Computed values

Q: What does DFT-LDA give for the Y-Au-Zn compound YAu2Zn3 (space group P6/mmm, hexagonal) (on the lattice of YNi2Zn3)?
A: The near-Fermi-level density of states (DOS, window half-width ≈ 0.2 eV) is 0.419 states/eV per atom.

Q: What does the Bethe-Salpeter equation (on r2SCAN's bands) give for orthorhombic perovskite TlCaCl3 (space group Pnma, orthorhombic) (gap: G0W0)?
A: The BSE binding energy of the lowest singlet exciton is 0.668 eV, the first bright exciton energy above S1 is 0.000 meV, the energy of the first non-dark singlet exciton relative to the lowest singlet is 0.000 meV, the total oscillator strength of the lowest bright exciton is 1.79 per nm³, the first bright exciton's oscillator strength in its most strongly absorbed polarisation is 5.4 per nm³ and the exciton singlet–triplet splitting is 190.5 meV.

Q: What does r2SCAN meta-GGA give for Ca3PtGa3Ge2 (calcium platinum gallium germanide) (space group P-62m, hexagonal)?
A: The C11 is 119 GPa, the C12 is 38.2 GPa, the C13 is 47.0 GPa, the C33 is 150 GPa and the C44 is 64.8 GPa.

Task: estimate the r2SCAN+rVV10 result for C14H28Al4B2Br14N4 (space group P-1, triclinic).
Answer: E_f -0.46 eV atom⁻¹

Task: estimate the r2SCAN+rVV10 result for Sr3Th2PaP6 (strontium thorium protactinium phosphide) (space group C2/m, monoclinic).
Answer: density of states at the Fermi energy including spin-orbit interaction 0.46 per eV per atom

Q: What does r2SCAN meta-GGA give for the (001) surface plane of orthorhombic GdTiO3?
A: The surface energy σ is 1.38 J/m².

Task: estimate the r2SCAN meta-GGA result for a neutral vacant O site (VO) in CaRu2O6 (calcium ruthenium oxide) (space group P-31m, trigonal) (27-atom cell, from the pure elements) (remark: doubtful: the cells may be in different spin or electronic states, so their differences needn't come from the stated change).
Answer: E_form 1.28 eV

Task: estimate the r2SCAN meta-GGA result for Ti5Ta3N9 (titanium tantalum nitride) (space group P1, triclinic).
Answer: density 8.65 g/cm³, energy of cohesion 6.98 eV atom⁻¹ and total density of states (TDOS) at EF 0.30 per eV per atom

Task: estimate the r2SCAN meta-GGA result for Ti6IrAu (space group Pm-3).
Answer: ε″ (interband, 3 eV) 12 and ε″ (interband, 5 eV) 8.2

Q: What does r2SCAN+U give for As1 Bi1 Mn1 O5 (space group P-1, triclinic)?
A: The density is 6.25 g/cm³ and the ΔE vs. competing phases is -24 meV/atom.

Q: What does GGA-PBEsol give for K2HfO3 (potassium hafnium oxide) (space group Pnma, orthorhombic)?
A: The density is 4.85 g/cm³ and the ΔE vs. competing phases is -24 meV/atom.

Q: What does vdW-DF3-opt1 give for As1 In2 P1 (space group P3m1, trigonal)?
A: The mean atomic volume is 27.1 A^3/atom.

Q: What does r2SCAN meta-GGA give for the Sc-Rh-Ga-Sn compound Sc3RhGa3Sn2 (space group P-62m, hexagonal)?
A: The number of 4p electrons per gallium atom in filled states is 2.3, the DOS-weighted average of E − EF over occupied Ga 4p states is -3.89 eV, the number of 5s electrons per tin atom in filled states is 1.3, the DOS-weighted average of E − EF over occupied Sn 5s states is -8.34 eV, the number of 5p electrons per tin atom in filled states is 3.1 and the DOS-weighted average of E − EF over occupied Sn 5p states is -3.27 eV.

Q: What does HSE06 hybrid DFT give for Ag2 In2 S3 Te1 (space group C2, monoclinic)?
A: The high-frequency dielectric constant is 6.64, the refraction index is 2.58, the birefringence magnitude is 0.057, the reflectance in the transparent region below the gap is 0.194 and the electronic contribution to the polarizability is 32.7 Å³ per formula unit.

Task: estimate the DD-RSH-CAM result for a vacant O site (VO) in Ba1 O6 Te2 (space group Cmcm, orthorhombic) (site 16h at 0.24 0.11 0.04) (remark: further charges may be stable).
Answer: (2+/0) transition level above the valence band 2.17 eV, (2+/0) transition level below the conduction band 2.37 eV, (0/2-) transition level above the valence band 2.81 eV and (0/2-) transition level below the conduction band 1.74 eV

Task: estimate the r2SCAN meta-GGA result for the Ni-Cu compound Ni4Cu (space group Immm, orthorhombic).
Answer: ε″ (interband, 3 eV) 9.8 and ε″ (interband, 5 eV) 3.9

Q: What does r2SCAN meta-GGA give for rock-salt CdS (space group Fm-3m) (remark: without LO-TO splitting)?
A: The highest-frequency Γ mode without LO–TO splitting is 138 cm⁻¹.
When CdS (F-43m) is measured, the highest zone-centre phonon is 246 cm⁻¹ (film, 4.1 nm, 100 K, in situ resonant Raman).

Task: estimate the r2SCAN+rVV10 result for the (10-11) surface of CsAcS2 (space group R-3m).
Answer: surface energy σ 0.62 J/m²

Task: estimate the r2SCAN+rVV10 with HSE06 band edges result for Sb2 Si1 Zn1 (space group I-42d, tetragonal).
Answer: p-type pinning level above the valence band edge -0.27 eV and depth of the n-type pinning level below EC 0.66 eV

Q: What does r2SCAN meta-GGA give for Ge1 O8 Ti3 (space group Cmmm, orthorhombic)?
A: The modulus of rigidity (G) is 125 GPa and the elastic modulus (E) is 320 GPa.

Q: What does r2SCAN meta-GGA give for the Y-Pd-Au compound Y4Pd3Au (space group Pmm2, orthorhombic)?
A: The ε″ (interband, 3 eV) is 7.2 and the ε″ (interband, 5 eV) is 6.4.

Task: estimate the r2SCAN meta-GGA result for TiSi (titanium silicide) (space group Cmcm, orthorhombic).
Answer: 1D u_rms(Ti) at 298 K 0.062 angstrom and 1D u_rms(Si) at 298 K 0.064 angstrom

Q: What does r2SCAN meta-GGA give for MoCu4Si3 (molybdenum copper silicide) (space group P4/mmm, tetragonal)?
A: The E_f is 0.07 eV atom⁻¹.

Q: What does r2SCAN+rVV10 give for Cs5 I1 Se2 (space group I4/mcm, tetragonal)?
A: The Vzz(Se) is 4.60 ×10²¹ V/m², the Se-site field-gradient asymmetry parameter is 0.68, the Vzz(I) is -6.16 ×10²¹ V/m², the I-site field-gradient asymmetry parameter is 0.00, the abs(CQ) for I is 102 MHz and the highest-frequency I NQR line is 30.7 MHz.